Calculations on LiGe2H3O5 in P1, triclinic with r2SCAN meta-GGA yield a volume of 12.6 Å³/atom.
Calculations on Sr3V(BO3)3 in R-3 with r2SCAN+U yield a net magnetic moment of 0.12 μB/atom.
Calculations on 2H-YCuO2 in P63/mmc with r2SCAN meta-GGA yield a bulk over shear modulus of 3.52, a longitudinal sound speed of 5.93 km/s, a transverse sound speed of 2.69 km/s, a mean sound speed of 3.04 km/s, a Debye temperature of 364 K and a minimum lattice thermal conductivity of 1.0 W/(m K).
Calculations on Zr2Ir2In in P4/mbm, tetragonal with r2SCAN meta-GGA yield a resistivity times mean free path along worst axis of 18.5 ×10⁻¹⁶ Ω m².
With r2SCAN+rVV10, we obtain for Rb2PtAs2 in Cmcm, orthorhombic an energy above hull of 0.0 meV/atom, a cohesive energy of 3.38 eV/atom, a density of 5.73 g/cm³ and a formation energy with spin-orbit coupling of -0.582 eV/atom.
With HSE06 hybrid DFT, we obtain for NiAgZn4(100) surface in C2/m, monoclinic (d_slab = 12.9 Å) a work function of 3.64 eV.
Calculations on C16H12O5 in P-1, triclinic with r2SCAN+rVV10 yield an electron mass (at 9° from the normal to the ac plane) of 1.9 m_e and an electron mass (along a) of 2.2 m_e.
With MACE-MPA-0+D3(BJ) (machine-learned potential), we obtain for the neutral rubidium vacancy (V_Rb) in CsRbAgSb in P2_1/m, monoclinic (32-atom host supercell, chemical potentials taken from the elemental phases) a formation energy of 1.29 eV.
With r2SCAN meta-GGA, we obtain for Sc8SnS4 in I4/m (remark: metallic, and in good metals electrons carry most of the heat) a bulk over shear modulus of 2.20, a longitudinal sound speed of 5.96 km/s, a transverse sound speed of 3.17 km/s, a mean sound speed of 3.54 km/s, a Debye temperature of 385 K and a minimum lattice thermal conductivity of 0.91 W/(m K).
With r2SCAN+rVV10 with HSE06 band edges, we obtain for monolayer α-In2Se3 (octahedral In down) on TiSe2 (remark: this method failed a lab check: a barrier's change between two contacts, against spectra) an electron barrier of 0.127 eV and a hole barrier of 1.41 eV.
With GGA-PBEsol, we obtain for La3CrAl3Ge2 in P31m a lattice constant a of 7.158 Å and a lattice constant c of 4.428 Å.
Calculations on Sc4NiRh2Ga in R-3m, rhombohedral with r2SCAN meta-GGA yield a states at the Fermi level per eV per atom of its element (Sc 3d) of 0.40, a states at the Fermi level per eV per atom of its element (Ni 3d) of 0.64, a states at the Fermi level per eV per atom of its element (Rh 4d) of 0.41, a states at the Fermi level per eV per atom of its element (Ga 4s) of 0.053 and a states at the Fermi level per eV per atom of its element (Ga 4p) of 0.48.
With r2SCAN meta-GGA, we obtain for Hf2NbRu5B2 in P4/mbm a plasma frequency of 2.76 eV, a rms Fermi velocity of 3.68 ×10⁵ m/s, a resistivity times mean free path of 25.4 ×10⁻¹⁶ Ω m², a lowest plasma frequency of 2.61 eV, a highest plasma frequency of 3.05 eV and a resistivity times mean free path along best axis of 18.5 ×10⁻¹⁶ Ω m².
Calculations on NaSmCoWO6 in P2_1, monoclinic with r2SCAN+U yield a bulk modulus of 143 GPa.
With r2SCAN meta-GGA, we obtain for LaZn2SbAs in P4/nmm a density of states within about 0.2 eV of the Fermi level of 0.342 states/eV per atom.
Calculations on CaAl12O19 in P63mc (at 600 K) with r2SCAN meta-GGA yield a median free path (heat carriers) of 1.0 nm, a median speed (heat carriers) of 2.5 km/s and a median lifetime (heat carriers) of 0.42 ps.
Calculations on SrAg4Br8 in R-3m with HSE06 hybrid DFT yield a sizes of the largest moments within atomic spheres (Br) of 0.33 μB and a sizes of the largest moments within atomic spheres (Ag) of 0.21 μB.
Calculations on TeO2 in Fdd2, orthorhombic with r2SCAN meta-GGA yield a bulk over shear modulus of 1.61, a longitudinal sound speed of 3.56 km/s, a transverse sound speed of 2.07 km/s, a mean sound speed of 2.30 km/s, a Debye temperature of 272 K and a minimum lattice thermal conductivity of 0.68 W/(m K). In the lab, TeO2 (P41212) shows a transverse speed of sound of 0.617 km/s (slow shear wave). In the lab, TeO2 (P43212) shows a mean speed of sound of 1.907 km/s (single crystal, 303 K). In the lab, TeO2 (tetragonal, P41212) shows a longitudinal speed of sound of 3.512 km/s (298 K, Hill average from single-crystal constants, ultrasonic pulse) and a Debye temperature of 232 K (single crystal, from elastic constants extrapolated to 0 K, ultrasonic elastic constants).
With r2SCAN meta-GGA, we obtain for ZnIr2Se4 in Fd-3m, cubic a density of 8.79 g/cm³, an energy above competing phases of 25 meV/atom and a cohesive energy of 4.18 eV/atom.
With r2SCAN shifted to the HSE06 gap, we obtain for BaGaON in Pca2_1, orthorhombic an onset of direct absorption at 1 per μm of 3.40 eV, a calculated onset above band gap of 0.36 eV, an onset of direct absorption at 10 per μm of 4.56 eV, a direct absorption at 589 nm of 0.00 per μm and an efficiency of an ideal solar cell 0.5 μm thick by direct absorption of 1.8 %.
Calculations on an oxygen interstitial (O_i) in AgCoO2 in P6_3/mmc, hexagonal (in the growth limit that most favours this defect) with r2SCAN with HSE06 band edges (remark: further charges may be stable) yield a formation energy with Fermi level at valence band top (charge 0) of 3.49 eV, a formation energy with Fermi level at valence band top (charge -1) of 6.08 eV and a formation energy with Fermi level at valence band top (charge -2) of 8.42 eV.
Calculations on Pd2Ni(001) surface in I4/mmm, tetragonal (d_slab = 21.8 Å) with HSE06 hybrid DFT yield a net magnetic moment of 0.59 μB/atom.
Calculations on an I4/mmm Ba2HfS4(001)/R-3 MgTiO3(10-14) stack with r2SCAN+rVV10 with HSE06 band edges yield a valence offset (film less substrate) of 2.66 eV and a conduction offset (film less substrate) of -0.985 eV.
Calculations on C49-TiSi2 on ZnSe(001) with r2SCAN with HSE06 band edges (remark: this method failed a lab check: a barrier's change between two contacts on one III–V crystal; this method failed a lab check: a barrier's change between two nitrides or other such compounds on Si or Ge) yield an electron barrier of 0.87 eV and a hole barrier of 1.42 eV.